When Cd₂PtAg intermetallic in P4/mmm, no. 123 (keeping the Mg₂PtAg lattice) is calculated with LAK, the density of states N(E) averaged over approximately EF ± 0.2 eV is 0.289 states/eV per atom and the mean magnitude of the group velocity on the Fermi surface is 10.80 10⁵ m/s.
When MnNiNd₂O₆ double perovskite is calculated with r2SCAN+U (remark: 4f levels left out; 4f moments left out), the band gap pressure coefficient is 8.8 meV/GPa, the computed bandgap volume deformation potential αV is -1.54 eV, the d ln M/d ln V is 0.24 and the bulk modulus of elasticity is 174 GPa.
When Pd₂CuSn₄ intermetallic in R3̄m, no. 166 (shear strain of +1.8% between the [0001] and [11̄00] directions) is calculated with DFT-PBEsol, the lowest ω_opt(Γ) (< 0 if imaginary) is 51.95 cm-1.
When double perovskite RuLa₂NaO₆ is calculated with DFT-r2SCAN, the highest magnetic moment on any atom is 1.58 μ_B, the magnetization is 0.00 T and the energy gain of the FM state over the most stable alternative spin configuration is -9 meV per magnetic atom. When RuLa2NaO6 (P21/c) is measured, the ordered moment is 1.87 μB (for Ru, at 4 K, by neutron diffraction, on a powder).
We ran DFT-r2SCAN on YGa intermetallic in Cmcm, no. 63 and found that its total magnetic moment per atom is 0.13 μB/atom.
When Sn₂Ge₂STe₂Se in Pm, no. 6 is calculated with rVV10, the harmonic mean of the directional hole effective masses is 0.749 m0, the Voigt–Reuss–Hill shear modulus is 13.05 GPa, the Young's modulus (Voigt–Reuss–Hill average) is 33.60 GPa, the frequency of the highest optical mode at Γ in the computed cell is 235.7 cm-1, the mixing energy relative to Sn₂Ge₂SSe₃ and Sn₂Ge₂STe₃ in the Pm structure is 16.73 meV/atom and the VRH Poisson's ratio is 0.287.
We ran r2SCAN+rVV10 on amorphous hafnium aluminum silicon titanium oxide (Hf₀.₅₅Al₀.₂₅Si₀.₁₃Ti₀.₀₇O₁.₈₇₅) (remark: a learned potential made the glass) and found that its density is 6.86 g/cc.
We ran r2SCAN+rVV10 on amorphous hafnium yttrium silicon oxide (Hf₀.₇₄Y₀.₁₅Si₀.₁₁O₁.₉₂₅) (remark: a learned potential made the glass) and found that its constant-volume specific heat (harmonic approximation, 500 K) is 0.360 kJ/(kg K) and its constant-volume specific heat (harmonic approximation, 600 K) is 0.373 kJ/(kg K).
We ran r2SCAN+rVV10 on Mo₄S₂Se₅Te in P3m1, no. 156 and found that its a is 3.301 Å and its length of lattice vector c is 26.16 Å.
We ran DFT-r2SCAN on the cadmium mercury zinc selenide CdHgZn₂Se₄ in P3m1, no. 156 (4 GPa) and found that its lowest ω_opt(Γ) (< 0 if imaginary) is 10.79 cm-1.
We ran MACE-MPA-0 (machine-learned potential) on Ga₃InP₃Sb in R3m, no. 160 and found that its mean atomic volume is 24.1 Å3/atom.
We ran DFT-HSE06 on Ta₂CrRu intermetallic in P4/mmm, no. 123 and found that its second-order elastic constant C13 is 140.2 GPa, its second-order elastic constant C33 is 516.8 GPa, its second-order elastic constant C44 is 102.6 GPa, its VRH Poisson's ratio is 0.288, its longitudinal sound velocity vl (polycrystalline) is 5.567 km/s and its S-wave velocity of the polycrystalline material is 3.037 km/s.